First-principles data

r2SCAN run on åkermanite-type CuSr2Si2O7, K at the Sr position, 1 in every 8 substituted finished: unit-cell parameter a = 8.079 angstrom, lattice constant c = 5.115 angstrom, mean distance between the dopant and its 8 nearest neighbours = 2.853 angstrom, change in cell volume per atom = 0.176 %
r2SCAN+rVV10 run on WTaSe3Te (P3m1), under biaxial strain of +3% in the (0001) plane finished: unit-cell parameter a = 3.533 angstrom, lattice constant c = 13.21 angstrom, crystallographic density Dx = 8.483 g/cm^3, average nearest-neighbor distance ⟨dNN⟩ = 2.620 angstrom, minimum first-shell distance around Se = 2.586 angstrom, largest Se–ligand distance in the first coordination shell = 2.587 angstrom
r2SCAN run on Li3SbS3 (lithium thioantimonite) (R-3), under biaxial strain of +2% in the (0001) plane finished: unit-cell parameter a = 7.252 angstrom, crystallographic density Dx = 2.656 g/cm^3
PBEsol run on CrB-type tantalum monoboride finished: unit-cell parameter a = 3.265 angstrom, b-axis lattice constant = 8.649 angstrom, lattice constant c = 3.145 angstrom, crystallographic density Dx = 14.34 g/cm^3, average nearest-neighbor distance ⟨dNN⟩ = 2.134 angstrom; vs experiment: a = 3.28, b = 8.67, c = 3.15 Å (polycrystal, X-ray diffraction, on the paper's own axes), density = 14.29 g/cm³ (orthorhombic, theoretical density)